Researchers measured CuH4C3N2O (Pbca, 88 atoms per cell, 298 K, diffraction) and found that its unit cell volume is 861.7 Å³, or 9.79 Å³ per atom.